DFT results

With r2SCAN+U+rVV10, we obtain for trigonal CsTlNiBr6 (P312, #149) a magnitude of the spin contribution to the nickel magnetic moment in the presence of SOC of 1.64 μB and a net spin moment with SOC of 2.00 μB per formula unit.
With rVV10, we obtain for triclinic C8H6Br4 (P-1, #2) an average volume per atom of 14.3 Å^3/atom. Measurements on C8H6Br4 (P-1) find a volume of 14.70 Å³/atom (100 K, diffraction).
Calculations on Sc2Ag2C (R-3m) with LDA (remark: doubtful: it includes the strain energy of another functional's geometry) yield a formation energy per atom of -0.32 eV/atom.
With r2SCAN + SOC, we obtain for tetragonal InGaN2 (I-42d, #122) (remark: The undoped crystal's own electrons and holes change the coefficient by 10 μV/K or more up to 10¹⁹ per cm³ at 900 K, and the second set's often at heavier doping and lower temperature too. Those values hang on the gap, and on giving electrons and holes the same relaxation time. r2SCAN usually makes a gap too narrow. HSE06 gives these bands a gap of 1.50 eV) a Seebeck tensor component Saa at 600 K without doping of -494 μV K⁻¹, a Seebeck tensor component Saa at 900 K without doping of -309 μV K⁻¹, a Seebeck tensor component Scc at 600 K without doping of -488 μV K⁻¹ and a Seebeck tensor component Scc at 900 K without doping of -303 μV K⁻¹.
With r2SCAN with HSE06 band edges, we obtain for N on O's site in Ba2CaC6O6N6 (R-3) a (+/0) defect level above the top of the valence band of 0.93 eV, a (+/0) defect level below the bottom of the conduction band of 5.10 eV, a (0/-) defect level above the top of the valence band of 2.90 eV and a (0/-) defect level below the bottom of the conduction band of 3.13 eV.
With PBEsol, we obtain for hexagonal CsLiTe (P-6m2, #187) a B0 of 18 GPa.
With r²SCAN, we obtain for the (001) surface of monoclinic LaCuMgS3 (P21/m, #11) (outermost layer S, subsurface MgS) an outward relaxation of surface S atoms relative to the slab center of 0.06 Å.
Calculations on tetragonal Ni2ZnGa2 (P4/mbm, #127) with r²SCAN yield a computed Eg of 0.00 eV.
Calculations on interstitial oxygen (O_i) in orthorhombic NbGa2 (Cmmm, #65) with r²SCAN (remark: in a cell of 24 atoms) yield an O–host binding energy for a single guest atom of 1.01 eV and a relaxation volume Ω_rel of an interstitial oxygen atom of 11.5 Å^3.
Calculations on tetragonal Mg2TiRh4In (P4/mmm, #123) with r²SCAN yield a maximum ρλ over the transport axes of 22.3 ×10⁻¹⁶ Ω m².
With r2SCAN+rVV10 shifted to the HSE06 gap, we obtain for orthorhombic InSnF3 (Cmcm, #63) a static refractive index n(0) of 2.12, a high-frequency dielectric constant of 4.50, a n(589 nm) of 2.31, a long-wavelength birefringence of 0.217, a refractive-index anisotropy at 589 nm of 0.426 and an E_onset (direct absorption, α = 1/μm) of 2.52 eV.
Calculations on a neutral sulfur vacancy (V_S) in monoclinic B2S2O9 (C2, #5) (S-rich regime) with r2SCAN+rVV10 yield a ΔM_tot of 0.0 μB.